1. stolzite (lead tungstate), ε_[001] = +0.5%, uniaxial: SevenNet-l3i5 (machine-learned potential) volume 15.8 Å³/atom; vs measured: unstrained PbWO4 (I41/a): volume 14.81 Å³/atom (290 K, diffraction)
2. rhombohedral As2LaTa (space group R-3m), lattice parameters set to LaHfAs2 values: r²SCAN mean distance to the nearest neighbour 2.805 Å, mean distance from the Ta site to its 6 nearest neighbours 2.718 Å
3. melt-quenched amorphous Si24.3La8.7Zr1.7O65.2: r2SCAN+rVV10 (remark: a learned potential made the glass) Cahill-Pohl minimum thermal conductivity at 300 K 0.89 W/(m K), Cahill-Pohl minimum thermal conductivity at high temperature 0.99 W/(m K), longitudinal speed of sound 4.95 km/s, transverse speed of sound 2.74 km/s
4. LaBi3Se6 (space group P21/m), Se vacancy, site 2e at 0.57 0.25 0.4: DD-RSH-CAM (remark: further charges may be stable) transition level above valence band (+2/0) 0.76 eV, transition level below conduction band (+2/0) 0.83 eV, transition level above valence band (0/-2) 1.29 eV, transition level below conduction band (0/-2) 0.30 eV
5. trigonal CaF6NaPu (space group P3): r2SCAN+U volume 13.0 Å³/atom
6. triclinic Cd2MgSe6Zn3 (space group P1): PBEsol lowest optical phonon at the zone centre (negative if imaginary) 41.62 cm⁻¹
7. orthorhombic divanadium phosphide (V2P) (space group Pnma): OFR2 formation energy -0.81 eV/atom
8. monoclinic B2In3Ti4 (space group C2/m): r²SCAN largest atomic moment 1.03 μB, magnetisation 0.00 T, size of the spin polarisation at Fermi level 0.00 %, lead of parallel spins over the best other order -25 meV per magnetic atom